Calculated properties

AgNbO₃ (R3̄) / PBE0 / heat of formation -1.99 eV/atom
NaIn2AlF6 (Fm-3m) / HSE06 / heat of formation -2.73 eV/atom
Li₂FeCrO₄ (P4̄m2) / r2SCAN / heat of formation -2.15 eV/atom
V₃Mo₂F₁₂ (P3̄1m) / r²SCAN+U / heat of formation -2.74 eV/atom
Li₂FeSiO₄ (P2₁) / HSE06 / heat of formation -2.37 eV/atom
BiSbSTe₂ (R3m), nanosheet, layer count 1 / r²SCAN+D3(BJ) (remark: doubtful: it includes the strain energy of another functional's geometry) / heat of formation -0.22 eV/atom
Tl₂Te₃ (Pnma) / r2SCAN / heat of formation -0.20 eV/atom [measured: Tl2Te3 (C2/c): formation enthalpy -90.2 kJ/mol (at 298 K, by electromotive force measurements)]
TaScS₂ (P6̄m2) / PET-OMat-S (machine-learned potential) / heat of formation -0.94 eV/atom
In₃GaP₃As (Cm) / SevenNet-0 (machine-learned potential) / heat of formation -0.25 eV/atom
LaSnSbO₆ (P312) / r2SCAN / heat of formation -2.35 eV/atom
TaWTe (P4/nmm) / r²SCAN+rVV10 / heat of formation -0.06 eV/atom
Cs2CrVCl6 (C2/m) / r²SCAN+U / heat of formation -1.87 eV/atom
Li₃V₂O₅ (P2₁/m) / r²SCAN+U / heat of formation -2.48 eV/atom
HfNb₃C₄ (Pm3̄m) / PET-OMAD-S (machine-learned potential) / heat of formation -0.74 eV/atom
CCr₂ (P3̄m1) / PBE / heat of formation -0.04 eV/atom
Nb₂GaC MAX phase / LDA (remark: doubtful: it includes the strain energy of another functional's geometry) / heat of formation -0.61 eV/atom
Sr₂BiTaO₆ (P2₁/c) / vdW-DF-C09 / heat of formation -2.71 eV/atom
CuGaSi2P4 (Pmn21) / r2SCAN / heat of formation -0.33 eV/atom
K₂VF₇ (Pmmn) / r²SCAN+rVV10 / heat of formation -3.07 eV/atom
ThNI (Pmmn), no spin / r²SCAN+rVV10 / heat of formation -1.90 eV/atom
Li₂AuGe (F4̄3m) / PET-OMat-S (machine-learned potential) / heat of formation -0.50 eV/atom
Cu2Sb (P4/nmm) / PBE / heat of formation 0.03 eV/atom [measured: formation enthalpy -12.6 kJ/mol (298 K)]
CsBa₂InPa₂O₉ (Amm2) / r2SCAN / heat of formation -3.18 eV/atom
Be₄SiN₄ (P4̄3m) / r2SCAN / heat of formation -1.17 eV/atom
Cs₂TiO₃ (Cmce) / r2SCAN / heat of formation -2.62 eV/atom
Co₃OF₄ (Cmcm) / r²SCAN+U / heat of formation -2.00 eV/atom
WCu₂Pt (P4/mmm) / PW91 / heat of formation 0.33 eV/atom
LiSrPo₃ (Cmcm) / PBEsol / heat of formation -0.82 eV/atom
K3CuC4 (P42/mcm) / r2SCAN / heat of formation 0.23 eV/atom
cubic CsPbF3 (Pm-3m) / PBE / heat of formation -2.51 eV/atom
TaIr₂Al (P4/mmm) / LDA / heat of formation -0.88 eV/atom
SrPdIn2 (Cmcm) / r2SCAN / heat of formation -0.70 eV/atom